Calculated properties

We ran DFT-PBEsol on rhombohedral Sr₄Te₃ (space group R-3m) (under uniaxial strain of +1% in the [11-20] direction) and found that its min. optical phonon freq. at Γ (imag. as negative) is 38.18 cm-1.
We ran r2SCAN+rVV10 on hexagonal MnLa₆Sb₂ (space group P-62m) and found that its unsigned quadrupole coupling constant (QCC) of Sb is 22.0 MHz and its maximum antimony nuclear quadrupole resonance (NQR) frequency is 6.59 MHz.
We ran rev-vdW-DF2 on 1T-TaSe₂ (space group P-3m1) and found that its C13 is 15.06 GPa, its C33 is 48.93 GPa, its C44 is 17.06 GPa and its Poisson's ratio (Voigt–Reuss–Hill average) is 0.210.
When tetragonal AgNi₃La₂As₄ (space group P-4m2) is calculated with DFT (r2SCAN), the La 5d partial density of states at the Fermi level per eV per La atom is 0.24, the La 4f partial density of states at the Fermi level per eV per La atom is 0.099, the Ni 3d partial density of states at the Fermi level per eV per Ni atom is 0.56, the Ag 4d partial density of states at the Fermi level per eV per Ag atom is 0.079, the As 4s partial density of states at the Fermi level per eV per As atom is 0.022 and the As 4p partial density of states at the Fermi level per eV per As atom is 0.27.
We ran DFT-PBEsol on monoclinic Al₃NiPt₂Zr₂Hf (space group Cm) (remark: doubtful: the cells may differ in a second way, such as a distortion that only some of them made, so their differences needn't come from the stated change) and found that its ΔE vs. Amm2 order is -11.30 meV atom⁻¹.
When monoclinic Na₃MnCO₇P (space group P2₁/m) is calculated with r2SCAN+U, the 3d-projected electron count per Mn site in the occupied bands is 5.2, the mean energy of the filled manganese 3d states measured from the valence band edge is -2.10 eV, the 2p-projected electron count per C site in the occupied bands is 1.4, the mean energy of the filled carbon 2p states measured from the valence band edge is -6.89 eV, the 3p-projected electron count per P site in the occupied bands is 1.1 and the mean energy of the filled phosphorus 3p states measured from the valence band edge is -6.04 eV.
We ran r2SCAN+rVV10 with HSE06 band edges on Tm-site Zr in orthorhombic ZnTmCsTe₃ (space group Cmcm) and found that its 0–0 transition energy for hole capture starting from charge state 0 is 1.14 eV, its structural relaxation energy after a defect of charge 0 captures a hole is 0.25 eV, its average phonon energy for hole capture in charge state 0 is 17 meV, its lower bound on the electron–phonon coupling strength (Huang–Rhys S) for hole capture at defect charge 0 is 15.2, its classical activation energy for non-radiative capture of a hole by the defect with charge 0 is 0.77 eV and its PL peak position for radiative hole capture by the 0 charge state is 0.88 eV.
When Zr vacancy in Ba2Zr7O16 (space group R-3) (site 18f at 0.0 0.37 0.88) is calculated with r2SCAN with HSE06 band edges, the (0/-1) level relative to the valence band maximum is 1.89 eV and the (0/-1) level's depth below the conduction band minimum is 3.53 eV.
We ran DFT (r2SCAN) on tetragonal PtZr₂Ge₂ (space group P4/mbm) and found that its principal component of the electric field gradient at the zirconium site is -4.29 ×10²¹ V/m², its unsigned quadrupole coupling constant (QCC) of Zr is 18.3 MHz, its maximum zirconium nuclear quadrupole resonance (NQR) frequency is 5.45 MHz, its principal component of the electric field gradient at the germanium site is -7.87 ×10²¹ V/m² and its EFG asymmetry parameter η at the Ge site is 0.57.
We ran DFT (r2SCAN) on cubic SnNi₆La₁₂ (space group Im-3) and found that its DOS at EF with SOC is 1.07 per eV per atom.
We ran r2SCAN+rVV10 with HSE06 band edges on W-site Zn in 2H-WSe₂ (space group P6₃/mmc) (remark: further charges may be stable) and found that its (+1/0) level relative to the valence band maximum is 0.05 eV, its (+1/0) level's depth below the conduction band minimum is 1.45 eV, its (0/-1) level relative to the valence band maximum is 0.37 eV, its (0/-1) level's depth below the conduction band minimum is 1.13 eV, its (-1/-2) level relative to the valence band maximum is 1.10 eV and its (-1/-2) level's depth below the conduction band minimum is 0.40 eV.
We ran r2SCAN with HSE06 band edges on N on O's site in TiSiO4 (space group F-43m) and found that its 0–0 transition energy for hole capture starting from charge state -1 is 3.04 eV, its structural relaxation energy after a defect of charge -1 captures a hole is 1.05 eV, its average phonon energy for hole capture in charge state -1 is 98 meV, its lower bound on the electron–phonon coupling strength (Huang–Rhys S) for hole capture at defect charge -1 is 10.8, its classical activation energy for non-radiative capture of a hole by the defect with charge -1 is 0.93 eV and its PL peak position for radiative hole capture by the -1 charge state is 1.98 eV.
When Pd8InGe2 (space group Immm) is calculated with DFT (r2SCAN), the formation energy from the elements is -0.46 eV per atom.
We ran r2SCAN+rVV10 on C5H12BrNO (space group P21/m) and found that its average electron effective mass is 1.50 m_e.
We ran r2SCAN+rVV10 on monoclinic C₅H₁₂ClNO (space group P2₁/c) and found that its E above hull is 144 meV atom⁻¹, its cohesive energy (E_coh) is 4.10 eV per atom and its volumetric mass density is 1.40 g/cm^3.
We ran DFT (r2SCAN) on a neutral O vacancy in scheelite-type WBaO₄ (O-rich chemical potentials) and found that its formation energy without structural relaxation is 5.82 eV and its net moment change is 0.0 Bohr magnetons.
When cubic BiTlMg (space group F-43m) is calculated with WC, the average electron effective mass is 0.17 m_e.
When the (110) surface of BaYPt2 (space group P4/mmm) (10.1 Å film) is calculated with DFT-PBEsol (remark: doubtful), the density of electronic states g(E) within roughly 0.2 eV on either side of the Fermi level is 0.488 states/eV per atom.
When cubic AlInCs₂Cl₆ (space group Fm-3m) is calculated with r2SCAN+rVV10, the density of states effective mass for electrons is 1.1 m_e, the electron effective density of states (Nc) at room temperature is 2.9e+19 cm⁻³, the energy offset of the second conduction band from the first is 1.57 eV, the effective mass of a hole (m*h) is 1.1 m_e, the mh* (DOS) is 5.5 m_e and the effective valence band density of states (300 K) is 3.2e+20 cm⁻³.
We ran BEEF-vdW on orthorhombic Pd₂NiNb₃Ti₆ (space group Cmmm) (+3.38% [100]/[001] shear strain) and found that its density of electronic states g(E) within roughly 0.4 eV on either side of the Fermi level is 1.095 states/eV per atom, its energy relative to the unstrained structure is 3.536 meV atom⁻¹ and its tangential stress is 2.079 GPa.
We ran MACE-MPA-0 (machine-learned potential) on H8NC3Cl (space group P21/c) (-1.2% uniaxial strain along [010]) and found that its mean atomic volume is 10.4 A^3/atom. Measurements on unstrained H8NC3Cl (P21/c) find a volume of 9.43 Å³/atom (293 K, diffraction).
We ran DFT (r2SCAN) on Cs2PtH4 (space group P42/mnm) and found that its shear elastic modulus is 5.1 GPa, its Young's modulus E is 13.6 GPa, its Poisson coefficient is 0.33, its volumetric mass density is 4.58 g/cm^3, its hydrostatic bulk modulus is 13.6 GPa and its universal anisotropy index A^U is 0.29.
When B1 YbAs is calculated with r2SCAN+rVV10 (remark: in its own antiferromagnetic order), the net magnetic moment μ is 0.00 μB per atom.
When Sr4SbAsBr2 (space group P2/m) is calculated with r2SCAN+rVV10, the 4p-projected electron count per As site in the occupied bands is 5.0, the mean energy of the filled arsenic 4p states measured from the valence band edge is -0.98 eV, the 4p-projected electron count per Br site in the occupied bands is 5.7 and the mean energy of the filled bromine 4p states measured from the valence band edge is -4.78 eV.